Hf3ScN4 (space group Pm-3m, #221)
functional: PET-OMAD-S (machine-learned potential)
mean linear thermal expansion coefficient at 300 K: 5.903 10⁻⁶/K
mean Grüneisen parameter at 300 K: 1.514
heat capacity at constant pressure at 300 K: 155.04 J/(mol K)
entropy at 298.15 K: 157.04 J/(mol K)

Li3Ag (space group Pm-3m, #221)
functional: PET-OMAD-S (machine-learned potential)
mean linear thermal expansion coefficient at 300 K: 38.65 10⁻⁶/K
mean Grüneisen parameter at 300 K: 1.280
heat capacity at constant pressure at 300 K: 92.84 J/(mol K)
entropy at 298.15 K: 117.44 J/(mol K)

rock salt SrSe (space group Fm-3m, #225)
functional: DFT-PBE
mean linear thermal expansion coefficient at 300 K: 15.65 10⁻⁶/K
mean Grüneisen parameter at 300 K: 1.497
heat capacity at constant pressure at 300 K: 49.66 J/(mol K)
entropy at 298.15 K: 83.62 J/(mol K)

α-Li3Sb
functional: PET-OMAD-S (machine-learned potential)
mean linear thermal expansion coefficient at 300 K: 32.65 10⁻⁶/K
thermal expansion coefficient across the c axis at 300 K: -15.04 10⁻⁶/K
thermal expansion coefficient along the c axis at 300 K: 128 10⁻⁶/K
mean Grüneisen parameter at 300 K: 1.468
heat capacity at constant pressure at 300 K: 91.72 J/(mol K)
entropy at 298.15 K: 110.00 J/(mol K)

Ta (space group Im-3m)
functional: DFT-PBE
mean linear thermal expansion coefficient at 300 K: 7.109 10⁻⁶/K
mean Grüneisen parameter at 300 K: 1.827
heat capacity at constant pressure at 300 K: 25.52 J/(mol K)
entropy at 298.15 K: 41.97 J/(mol K)
measured: linear thermal expansion coefficient = 6.6 10⁻⁶/K (293 K, selected literature value), Grüneisen parameter = 1.75 (from cV/beta extrapolated to 0 K), heat capacity = 25.7 J/(mol K) (at STP), standard entropy = 41.5 J/(mol K) (298 K)

ordered Si0.5Ge0.5O2 (space group I4_1md, #109)
functional: DFT-PBEsol
mean linear thermal expansion coefficient at 300 K: 5.183 10⁻⁶/K
mean Grüneisen parameter at 300 K: 1.276
heat capacity at constant pressure at 300 K: 47.79 J/(mol K)
entropy at 298.15 K: 33.66 J/(mol K)

villiaumite (NaF)
functional: DFT-PBEsol
mean linear thermal expansion coefficient at 300 K: 32.22 10⁻⁶/K
mean Grüneisen parameter at 300 K: 1.574
heat capacity at constant pressure at 300 K: 47.32 J/(mol K)
entropy at 298.15 K: 51.74 J/(mol K)
measured: linear thermal expansion coefficient = 36 10⁻⁶/K (293 K), Grüneisen parameter = 1.57 (expansion), heat capacity = 46.85 J/(mol K) (298 K), standard entropy = 51.3 J/(mol K) (villiaumite)

cubic ZrN, P = 5 GPa
functional: PET-OMAD-S (machine-learned potential)
mean linear thermal expansion coefficient at 300 K: 5.870 10⁻⁶/K
mean Grüneisen parameter at 300 K: 1.683
heat capacity at constant pressure at 300 K: 39.12 J/(mol K)
entropy at 298.15 K: 37.44 J/(mol K)
measured: ZrN (B1 (NaCl), Fm-3m) at ambient pressure: linear thermal expansion coefficient = 7.2 10⁻⁶/K; ZrN (Fm-3m) at ambient pressure: heat capacity = 9.65 cal/(mol K) (298.15 K, low-temperature calorimetry), standard entropy = 9.29 cal/(mol K) (S(298.15 K) - S(0 K))